Crystal; Space group; System; Method; Remark; Result; observed
B3 beryllium selenide; -; uniaxial [111] strain of -1.5%; GW (G₀W₀@PBE); -; calculated min. direct gap 5.738 eV; unstrained BeSe (zincblende, F-43m): smallest direct gap 5.5 eV (direct gap at zone centre)
KNaAl₂H₈; R3̄m; -; the Bethe-Salpeter equation (on r2SCAN's bands); -; "S_1 exciton binding energy (BSE) 1.328 eV; energy of the first bright exciton relative to the lowest singlet exciton 0.000 meV; energy of the first non-dark singlet exciton relative to the lowest singlet 0.000 meV; total oscillator strength density of the lowest-lying bright exciton 6.85 per nm³; lowest bright exciton oscillator strength for optimally polarised light 10.3 per nm³; singlet–triplet energy gap ΔE_ST 448.0 meV"; -
MnOs; Pm3̄m; -; r²SCAN; -; "volumetric mass density 15.13 g/cm3; E_coh 5.73 eV per atom; DOS(E_F) 0.436 per eV per atom"; -
Nb₂AlC; P6₃/mmc; in the V₂AlC lattice; PBEsol; -; "e-ph resistivity at room temperature (I ∥ ab) 5.671 micro-ohm cm; ρ_ph(300 K) along c 39.18 micro-ohm cm; λ_ep 0.234; conduction-electron mean free path at room temperature 16.15 nm"; "unstrained Nb2AlC (211 MAX phase, P63/mmc): resistivity 39 μΩ cm (300 K); unstrained Nb2AlC (MAX phase): resistivity 39 μΩ cm (300 K, residual resistivity ratio 2.8)"
half-Heusler ScNiSb; -; -0.5% isotropic strain within the (111) plane; AM05; -; calculated band gap 0.32 eV; unstrained ScNiSb (F-43m): band gap 0.38 eV (Arrhenius fit of resistivity)
SrBiSbO₆; P312; -; r²SCAN; -; "volumetric mass density 6.21 g/cm3; E_hull (compound itself excluded from the hull) 15 meV/atom; E_coh 4.41 eV per atom"; -
Sr₃BiF₄; P4/mmm; -; r²SCAN; -; formation enthalpy -3.44 eV per atom; -
Ti₂HfC₃; I4/mmm; -; PET-OMAD-S (machine-learned potential); without LO-TO splitting; highest optical phonon frequency at Γ 681 cm^-1; -
cubic K3Sb; Fm-3m; (110) surface, 8.7 Å film; optB88-vdW; -; calculated min. direct gap 0.333 eV; K3Sb (cubic, Fm-3m): band gap 1.4 eV (p-type)
Ga₃Al₄P₇; R3m; -; LDA; -; "calculated largest energy gap near the Fermi level 1.477 eV; calculated HOMO-LUMO gap 1.477 eV"; -
PbHgSSe; R3m; -; PET-OMat-S (machine-learned potential); -; lowest zone-center optical phonon frequency (negative if imaginary) 14.01 cm^-1; -
ordered Mg₂Sn₀.₇₅Si₀.₂₅; Pm3̄m; -; PBE; -; compression modulus 44 GPa; -